{"compound": "LaAg₄Al₃", "space_group": "R-3m", "method": "vdW-DF-C09", "calculated VBM–CBM gap [eV]": 0.00}
{"compound": "PdPtSe₄", "space_group": "C2/m", "method": "HSE06", "calculated VBM–CBM gap [eV]": 0.00}
{"compound": "C₆H₆IP", "space_group": "P2₁/m", "system": "-2.4% axial strain in the [010] direction", "method": "LDA", "calculated VBM–CBM gap [eV]": 2.62}
{"compound": "Sr3LaFe2Ta2O12", "space_group": "P1", "method": "r²SCAN+U", "calculated VBM–CBM gap [eV]": 0.63}
{"compound": "AgOTf (AgCSO₃F₃)", "space_group": "R-3", "method": "HSE06", "calculated VBM–CBM gap [eV]": 4.72}
{"compound": "TiPb2O6", "space_group": "P-31m", "method": "r2SCAN", "calculated VBM–CBM gap [eV]": 1.44}
{"compound": "Lu₂WO₆", "space_group": "P2/c", "method": "HSE06", "calculated VBM–CBM gap [eV]": 4.74}
{"compound": "Ti₂Co₅NiAl₄", "space_group": "I4/mmm", "method": "BLYP", "calculated VBM–CBM gap [eV]": 0.00}
{"compound": "BiAl₂Te₄", "space_group": "P4/nnc", "method": "HSE06", "calculated VBM–CBM gap [eV]": 2.13}
{"compound": "Cu₃Sn", "space_group": "P6₃/mmc", "method": "LDA", "calculated VBM–CBM gap [eV]": 0.00, "measured": "Cu3Sn (Cmcm): band gap 0 eV (metallic, no gap)"}
{"compound": "Ba4AsBr5", "space_group": "Immm", "method": "r2SCAN", "calculated VBM–CBM gap [eV]": 1.82}
{"compound": "Bi₂GeTe₄", "space_group": "C2/m", "method": "LDA", "calculated VBM–CBM gap [eV]": 0.00, "measured": "Bi2GeTe4 (R-3m): band gap 0.2 eV (0 K)"}
{"compound": "Bi14CrO24", "space_group": "P1", "method": "HSE06", "calculated VBM–CBM gap [eV]": 3.22}
{"compound": "ZrNbP₂", "space_group": "P-6m2", "system": "5 GPa", "method": "HSE06", "calculated VBM–CBM gap [eV]": 0.00}
{"compound": "CeTa₃O₉", "space_group": "C2/m", "method": "HSE06", "calculated VBM–CBM gap [eV]": 2.58}
{"compound": "In₂Sn₃S₇", "space_group": "P2₁/m", "method": "r2SCAN", "calculated VBM–CBM gap [eV]": 0.69}